Computed values

With HSE06, we obtain for monoclinic PbZn₅P₂Br₆ (Pm) a calculated band gap of 2.68 eV. Calculations on hexagonal BaYO(BO₃) (P-6m2) with HSE06 yield a calculated band gap of 5.68 eV. With r2SCAN, we obtain for orthorhombic tungsten iridium boride (W₂Ir₃B₅) (Immm) (spin-restricted) a calculated band gap of 0.00 eV. With r2SCAN+rVV10, we obtain for Sc2AlC2Cl (R3m) a calculated band gap of 0.63 eV. Calculations on ZrMn6Pb2Sn2P2 (P6/mmm) with r2SCAN yield a calculated band gap of 0.00 eV. With HSE06@PBE, we obtain for zinc-blende ZnTe (under biaxial strain of +1.6% in the (001) plane) a calculated band gap of 2.07 eV. Measurements on unstrained ZnTe (sphalerite, F-43m) find a band gap of 2.2 eV. With HSE06+D3, we obtain for orthorhombic mercury iodide (HgI₂) (Pnma) a calculated band gap of 2.27 eV. Measurements on HgI2 (red tetragonal, P42/nmc) find a band gap of 2.1 eV (300 K). Calculations on tetragonal calcium titanium oxide (Ca₂TiO₄) (I4/mmm) with HSE06 yield a calculated band gap of 3.44 eV. Calculations on tetragonal niobium silicide (Nb₂Si) (I4/mcm) with r2SCAN yield a calculated band gap of 0.00 eV. Calculations on 2H-SiC (start: r²SCAN) with GW (G0W0@r2SCAN) yield a calculated band gap of 3.51 eV. In the lab, it shows a band gap of 3.2 eV (2H). Calculations on orthorhombic sodium strontium antimonide (NaSrSb) (Pnma) with GW (G0W0@r2SCAN) yield a calculated band gap of 2.16 eV. With B3LYP, we obtain for α-Zr₂N₂S (at 4 gigapascals) a calculated band gap of 1.93 eV. As measured, Zr2N2S (P63/mmc) has an optical gap of 2.9 eV (film, nanostructure, 99 nm, ellipsometry).